{"formula": "HfZrMoIr", "sg": "F-43m, no. 216", "xc": "DFT (PBEsol)", "density of states within about 0.2 eV of the Fermi level [states/eV per atom]": 0.831, "mean Fermi velocity [10⁵ m/s]": 3.887, "shear modulus (Hill average) [GPa]": 88.49, "Young's modulus (Hill average) [GPa]": 231.4, "elastic constant C11 [GPa]": 347.8, "elastic constant C12 [GPa]": 126.2}
{"formula": "Y3CuSnS7", "sg": "P63, no. 173", "case": "absolute temperature 300 K", "xc": "r2SCAN meta-GGA", "frequency below which heat is carried (50%) [cm-1]": 38, "frequency below which heat is carried (90%) [cm-1]": 111}
{"formula": "Ca2RhZn3", "sg": "R-3m, no. 166", "xc": "r2SCAN meta-GGA", "reflectance (450 nm) [%]": 56, "reflectance (550 nm) [%]": 61, "reflectance (633 nm) [%]": 63, "reflectance (650 nm) [%]": 65}
{"formula": "3R-silver aluminium oxide", "case": "Va_Al center", "xc": "HSE06 hybrid DFT", "transition level above valence band (-2/-3) [eV]": 1.19, "transition level below conduction band (-2/-3) [eV]": 1.62}
{"formula": "Ta4VCr5", "sg": "P4/mmm, no. 123", "xc": "HSE06 hybrid DFT", "remark": "doubtful: it includes the strain energy of another functional's geometry", "energy of formation [eV/atom]": 0.47}
{"formula": "melt-quenched amorphous O71.43Ta28.57", "case": "Te_Ta center", "xc": "HSE06 hybrid DFT", "remark": "this method missed its lab check; a learned potential made the glass", "standard deviation over sites of the vertical level above valence band (charge +1 to 0) [eV]": 0.13, "standard deviation over sites of the vertical level above valence band (charge 0 to +1) [eV]": 0.41, "standard deviation over sites of the vertical level above valence band (charge 0 to -1) [eV]": 0.34, "standard deviation over sites of the vertical level above valence band (charge -1 to 0) [eV]": 0.22}
{"formula": "CeAsO4", "sg": "P21/c", "xc": "r2SCAN+U", "rms displacement along one axis at 298 K (Ce) [Å]": 0.078, "rms displacement along one axis at 298 K (As) [Å]": 0.069, "rms displacement along one axis at 298 K (O) [Å]": 0.101}
{"formula": "Y3MoO7", "sg": "C2221, no. 20", "xc": "r2SCAN+U", "mean Bader basin volume (Y) [Å³]": 12.4, "mean Bader basin volume (Mo) [Å³]": 9.6, "mean Bader basin volume (O) [Å³]": 13.9}
{"formula": "Mo2W2PdPt7", "sg": "Pmm2, no. 25", "case": "-1.5% biaxial strain parallel to (001)", "xc": "BEEF-vdW", "density of states within about 0.4 eV of the Fermi level [states/eV per atom]": 0.567}
{"formula": "MnW3(PO4)6", "sg": "R3, no. 146", "xc": "r2SCAN+U", "site moments (Mn) [μB]": 4.20}
{"formula": "HZn2BO4", "sg": "P21", "case": "neutral B vacancy, 32-atom cell", "xc": "SOGGA", "calculated widest gap near the Fermi level [eV]": 1.816, "calculated gap between filled and empty levels [eV]": 0.545, "experimental value": "undoped HZn2BO4 (P21): band gap = 5.33 eV (powder, 295 K, diffuse reflectance)"}
{"formula": "Rb2AgAuC4", "sg": "Pmmm, no. 47", "case": "superlattice period 1 + 1", "xc": "r2SCAN meta-GGA", "energy of formation [eV/atom]": 0.17}